Task: estimate the r2SCAN result for RhSbTe (P2_1/c).
Answer: nearest neighbours (Rh–Sb) 2.62 Å and nearest neighbours (Rh–Te) 2.65 Å

Q: What does r2SCAN give for K3PO4·7H2O (P2_1)?
A: The electrons per atom (filled shells, K 3p) is 6.0, the band centre from the valence band top (filled shells, K 3p) is -11.37 eV, the electrons per atom (filled shells, H 1s) is 0.4, the band centre from the valence band top (filled shells, H 1s) is -6.74 eV, the electrons per atom (filled shells, P 3p) is 1.1 and the band centre from the valence band top (filled shells, P 3p) is -4.15 eV.

Q: What does r2SCAN with HSE06 band edges give for Ca on Li's site in Li2PtH6 (Fm-3m)?
A: The transition level above valence band (+1/0) is 3.86 eV and the transition level below conduction band (+1/0) is 0.03 eV.

Q: What does PET-OMAD-S (machine-learned potential) give for AlInN2 (Pmc21)?
A: The elastic Debye temperature is 525.6 K.

Q: What does r2SCAN give for a (-113)-oriented surface of W11Al4 (P-1)?
A: The work function is 5.00 eV.

Measurements on CuSbS2 (orthorhombic chalcostibite, Pnma) find a highest zone-centre phonon of 332 cm⁻¹ (film, Raman spectroscopy).
Task: estimate the PBEsol result for chalcostibite copper antimony disulphide ([100] axis strained uniaxially by +1.5%) (remark: without LO-TO splitting).
Answer: highest zone-center phonon 340 cm-1

Q: What does optB88-vdW give for MgPtNiIn (F-43m)?
A: The density of states within about 0.2 eV of the Fermi level is 0.525 states/eV per atom and the mean Fermi velocity is 6.658 10⁵ m/s.

Task: estimate the r2SCAN+rVV10 with HSE06 band edges result for As_i in CaAl2Si2-type BaMg2As2 (remark: further charges may be stable).
Answer: emission width at 300 K (hole capture at charge 0) 0.36 eV